First-principles data

r2SCAN+rVV10 run on LiBC2O4F2·2H2O (space group P21/c) finished: highest lattice vibrational frequency = 3787 cm⁻¹, highest zone-centre LO frequency = 3787 cm⁻¹, average phonon wavenumber = 852 cm⁻¹, θ_D (from mean phonon frequency) = 1634 K, largest phonon DOS gap = 1683 cm⁻¹, ZPE = 158.4 meV per atom
r2SCAN run on KSbClF₃ (space group Pbca) finished: highest lattice vibrational frequency = 575 cm⁻¹, highest zone-centre LO frequency = 575 cm⁻¹, average phonon wavenumber = 202 cm⁻¹, θ_D (from mean phonon frequency) = 388 K, largest phonon DOS gap = 183 cm⁻¹, ZPE = 37.7 meV per atom
r2SCAN run on TiAg₂Li₂S₄ (space group I4̄2m) finished: highest lattice vibrational frequency = 445 cm⁻¹, highest zone-centre LO frequency = 445 cm⁻¹, average phonon wavenumber = 215 cm⁻¹, θ_D (from mean phonon frequency) = 413 K, largest phonon DOS gap = 24 cm⁻¹, ZPE = 40.0 meV per atom
r2SCAN run on Sr₃SeO₆ (space group P2₁/c) finished: highest lattice vibrational frequency = 715 cm⁻¹, average phonon wavenumber = 325 cm⁻¹, θ_D (from mean phonon frequency) = 624 K, largest phonon DOS gap = 88 cm⁻¹, ZPE = 60.5 meV per atom, isochoric specific heat capacity (298 K) = 0.450 J/(g K)
r2SCAN run on La2GeO4(CO3) (space group P-1) finished: highest lattice vibrational frequency = 1517 cm⁻¹, highest zone-centre LO frequency = 1517 cm⁻¹, average phonon wavenumber = 432 cm⁻¹, θ_D (from mean phonon frequency) = 828 K, largest phonon DOS gap = 279 cm⁻¹, ZPE = 80.3 meV per atom
r2SCAN run on YAg2InO4 (space group P-3m1) finished: highest lattice vibrational frequency = 654 cm⁻¹, highest zone-centre LO frequency = 652 cm⁻¹, average phonon wavenumber = 281 cm⁻¹, θ_D (from mean phonon frequency) = 539 K, largest phonon DOS gap = 10 cm⁻¹, ZPE = 52.2 meV per atom
r2SCAN run on BiAsO4 (space group P21/c) finished: highest lattice vibrational frequency = 898 cm⁻¹, highest zone-centre LO frequency = 898 cm⁻¹, average phonon wavenumber = 358 cm⁻¹, θ_D (from mean phonon frequency) = 687 K, largest phonon DOS gap = 225 cm⁻¹, ZPE = 66.6 meV per atom
r2SCAN+rVV10 run on GaIn₂As₃ (space group I4̄m2) (remark: may be too low, without LO-TO splitting) finished: highest lattice vibrational frequency = 261 cm⁻¹
r2SCAN+rVV10 run on 2H-lanthanum dibromide (space group P6₃/mmc) finished: highest lattice vibrational frequency = 199 cm⁻¹, average phonon wavenumber = 107 cm⁻¹, θ_D (from mean phonon frequency) = 206 K, largest phonon DOS gap = 0 cm⁻¹, ZPE = 20.0 meV per atom, isochoric specific heat capacity (298 K) = 0.244 J/(g K)
r2SCAN run on RbEr2Cu3S5 (space group Cmcm) finished: highest lattice vibrational frequency = 350 cm⁻¹, highest zone-centre LO frequency = 350 cm⁻¹, average phonon wavenumber = 167 cm⁻¹, θ_D (from mean phonon frequency) = 321 K, largest phonon DOS gap = 36 cm⁻¹, ZPE = 31.1 meV per atom
r2SCAN run on Ta₂Zr₃C₅ (space group R3̄m) finished: highest lattice vibrational frequency = 698 cm⁻¹, average phonon wavenumber = 374 cm⁻¹, θ_D (from mean phonon frequency) = 717 K, largest phonon DOS gap = 167 cm⁻¹, ZPE = 69.5 meV per atom, isochoric specific heat capacity (298 K) = 0.267 J/(g K)
r2SCAN run on K2Cd(CO3)2 (space group R-3m) finished: highest lattice vibrational frequency = 1548 cm⁻¹, highest zone-centre LO frequency = 1548 cm⁻¹, average phonon wavenumber = 475 cm⁻¹, θ_D (from mean phonon frequency) = 911 K, largest phonon DOS gap = 355 cm⁻¹, ZPE = 88.3 meV per atom
r2SCAN+U+rVV10 run on arupite (Ni₃(PO₄)₂·8H₂O) finished: highest lattice vibrational frequency = 3536 cm⁻¹, highest zone-centre LO frequency = 3536 cm⁻¹, average phonon wavenumber = 995 cm⁻¹, θ_D (from mean phonon frequency) = 1910 K, largest phonon DOS gap = 1402 cm⁻¹, ZPE = 185.1 meV per atom
r2SCAN+rVV10 run on Bi₂Hg (space group P3̄m1) finished: highest lattice vibrational frequency = 115 cm⁻¹, average phonon wavenumber = 61 cm⁻¹, θ_D (from mean phonon frequency) = 117 K, largest phonon DOS gap = 7 cm⁻¹, ZPE = 11.4 meV per atom, isochoric specific heat capacity (298 K) = 0.120 J/(g K)
r2SCAN run on distrontium rhodate (Sr₂RhO₄) (space group I4₁/acd) (remark: may be too low, without LO-TO splitting) finished: highest lattice vibrational frequency = 660 cm⁻¹
r2SCAN run on SnCu₂F₈ (space group C2/m) finished: highest lattice vibrational frequency = 642 cm⁻¹, highest zone-centre LO frequency = 642 cm⁻¹, average phonon wavenumber = 275 cm⁻¹, θ_D (from mean phonon frequency) = 528 K, largest phonon DOS gap = 36 cm⁻¹, ZPE = 51.2 meV per atom
r2SCAN+rVV10 run on CaAg2F6 (space group P-1) finished: highest lattice vibrational frequency = 468 cm⁻¹, highest zone-centre LO frequency = 468 cm⁻¹, average phonon wavenumber = 235 cm⁻¹, θ_D (from mean phonon frequency) = 450 K, largest phonon DOS gap = 0 cm⁻¹, ZPE = 43.6 meV per atom
r2SCAN run on uklonskovite (NaMg(SO₄)F·2H₂O) finished: highest lattice vibrational frequency = 3639 cm⁻¹, highest zone-centre LO frequency = 3639 cm⁻¹, average phonon wavenumber = 800 cm⁻¹, θ_D (from mean phonon frequency) = 1534 K, largest phonon DOS gap = 1689 cm⁻¹, ZPE = 148.7 meV per atom
r2SCAN+U run on BaSr2CrO5 (space group I4/mcm) finished: highest lattice vibrational frequency = 792 cm⁻¹, highest zone-centre LO frequency = 786 cm⁻¹, average phonon wavenumber = 273 cm⁻¹, θ_D (from mean phonon frequency) = 523 K, largest phonon DOS gap = 286 cm⁻¹, ZPE = 50.7 meV per atom
r2SCAN run on ZnSr₂PN (space group P2₁/m) finished: highest lattice vibrational frequency = 638 cm⁻¹, highest zone-centre LO frequency = 638 cm⁻¹, average phonon wavenumber = 206 cm⁻¹, θ_D (from mean phonon frequency) = 396 K, largest phonon DOS gap = 185 cm⁻¹, ZPE = 38.4 meV per atom
r2SCAN run on LiCoC4O4 (space group P-43m) finished: highest lattice vibrational frequency = 2064 cm⁻¹, average phonon wavenumber = 537 cm⁻¹, θ_D (from mean phonon frequency) = 1031 K, largest phonon DOS gap = 1257 cm⁻¹, ZPE = 99.9 meV per atom, isochoric specific heat capacity (298 K) = 0.952 J/(g K)
r2SCAN run on GaBaPO (space group P3m1) finished: highest lattice vibrational frequency = 645 cm⁻¹, highest zone-centre LO frequency = 644 cm⁻¹, average phonon wavenumber = 223 cm⁻¹, θ_D (from mean phonon frequency) = 427 K, largest phonon DOS gap = 144 cm⁻¹, ZPE = 41.4 meV per atom
r2SCAN run on Al₉Co₂ (space group P2₁/c) finished: highest lattice vibrational frequency = 456 cm⁻¹, average phonon wavenumber = 254 cm⁻¹, θ_D (from mean phonon frequency) = 488 K, largest phonon DOS gap = 20 cm⁻¹, ZPE = 47.3 meV per atom, isochoric specific heat capacity (298 K) = 0.665 J/(g K)
r2SCAN+U run on FeBi₃O₇ (space group P2₁) (remark: may be too low, without LO-TO splitting) finished: highest lattice vibrational frequency = 639 cm⁻¹
r2SCAN run on ErS₂ (space group P2₁/c) finished: highest lattice vibrational frequency = 399 cm⁻¹, average phonon wavenumber = 198 cm⁻¹, θ_D (from mean phonon frequency) = 380 K, largest phonon DOS gap = 46 cm⁻¹, ZPE = 36.8 meV per atom, isochoric specific heat capacity (298 K) = 0.296 J/(g K)
r2SCAN run on LiSiBO₄ (space group I4̄) finished: highest lattice vibrational frequency = 1182 cm⁻¹, highest zone-centre LO frequency = 1182 cm⁻¹, average phonon wavenumber = 586 cm⁻¹, θ_D (from mean phonon frequency) = 1124 K, largest phonon DOS gap = 93 cm⁻¹, ZPE = 108.9 meV per atom
r2SCAN+rVV10 run on HoRbS₂ (space group R3̄m) finished: highest lattice vibrational frequency = 298 cm⁻¹, highest zone-centre LO frequency = 298 cm⁻¹, average phonon wavenumber = 161 cm⁻¹, θ_D (from mean phonon frequency) = 309 K, largest phonon DOS gap = 34 cm⁻¹, ZPE = 29.9 meV per atom
r2SCAN+rVV10 run on ZnCaBaAs₂ (space group Cmc2₁) finished: highest lattice vibrational frequency = 255 cm⁻¹, average phonon wavenumber = 137 cm⁻¹, θ_D (from mean phonon frequency) = 263 K, largest phonon DOS gap = 0 cm⁻¹, ZPE = 25.5 meV per atom, isochoric specific heat capacity (298 K) = 0.305 J/(g K)
r2SCAN+rVV10 run on C₁₂H₁₆N₆Zn (space group Fddd) finished: highest lattice vibrational frequency = 3444 cm⁻¹, average phonon wavenumber = 1154 cm⁻¹, θ_D (from mean phonon frequency) = 2214 K, largest phonon DOS gap = 795 cm⁻¹, ZPE = 214.6 meV per atom, isochoric specific heat capacity (298 K) = 1.11 J/(g K)
r2SCAN run on Ru₇Sr₂O₁₈ (space group P1̄) (remark: may be too low, without LO-TO splitting) finished: highest lattice vibrational frequency = 769 cm⁻¹
r2SCAN run on Al₂Sm₂SrO₇ (space group I4/mmm) finished: highest lattice vibrational frequency = 798 cm⁻¹, highest zone-centre LO frequency = 776 cm⁻¹, average phonon wavenumber = 364 cm⁻¹, θ_D (from mean phonon frequency) = 698 K, largest phonon DOS gap = 0 cm⁻¹, ZPE = 67.7 meV per atom [experiment: Al2Sm2SrO7 (alloy, I4/mmm): Debye temperature 598 K (94.8% dense, from elastic constants, from ultrasonic sound velocities)]
r2SCAN run on PdFeOTe (space group P4/nmm) finished: highest lattice vibrational frequency = 563 cm⁻¹, average phonon wavenumber = 193 cm⁻¹, θ_D (from mean phonon frequency) = 369 K, largest phonon DOS gap = 0 cm⁻¹, ZPE = 35.8 meV per atom, isochoric specific heat capacity (298 K) = 0.297 J/(g K)